Compound; Symmetry; Case; Method; Average volume per atom [Å3/atom]; experiment
PbZn4SSe4; R3m; -; r2SCAN; 24.6; -
dipotassium trimolybdate; C2/c; -; r2SCAN+U; 16.3; volume 16.02 Å³/atom (diffraction)
Sr8TlIn2; C2/m; -; r2SCAN; 41.4; -
BaAgP1−xSbx (x = 0.267); P63/mmc; random mixed crystal; r2SCAN+rVV10; 27.2; -
scheelite-type BaWO4; I41/a; -; r2SCAN; 16.9; -
Hf3MnB7; Cmcm; -; r2SCAN; 9.7; -
ordered Mg0.25Cd0.75Se0.25Te0.75; R3m; -; PET-MAD-S 1.6+D3(BJ) (machine-learned potential); 32.4; -
BaZrTe3; Pnma; -; r2SCAN; 34.4; -
BaPtBi; P63/mmc; -; r2SCAN+rVV10; 30.9; -
CoAu8; I4/mmm; -; r2SCAN; 17.0; -
Sr2CaPdPt6B2; R-3m; -; r2SCAN; 17.1; -
ordered AlGeTe0.75S0.25; Pm; -; PET-OMat-S+D3(BJ) (machine-learned potential); 26.5; -
Ni5Sn; Cmmm; (001) biaxial strain, ε = +1%; r2SCAN; 11.9; -
Pd3Bi2Sb2; C2/m; -; r2SCAN; 23.3; -
Na2Cu(CO3)(PO4); P21/m; -; r2SCAN; 12.1; -
Sr5Nb5O17; Pnnm; -; r2SCAN; 13.7; volume 13.62 Å³/atom (295 K, diffraction)
Zr6Rh7Al16; Fm-3m; -; r2SCAN; 15.9; -
SrAgInF6; P42nm; -; r2SCAN; 17.0; -
thortveitite-type scandium digermanate; -; -; r2SCAN+D3(BJ); 12.4; -
Tm3AuO6; P-1; -; r2SCAN; 12.9; -
Sr3LaZn4; P4/mmm; -; r2SCAN; 28.5; -
InGa4AlN6; P3m1; -; LAK; 12.3; -
Ti2Te; P63/mmc; -; LDA; 19.2; -
Au2Ga; Fm-3m; -; SCAN; 18.2; Au2Ga (Cmc21): volume 16.81 Å³/atom (diffraction)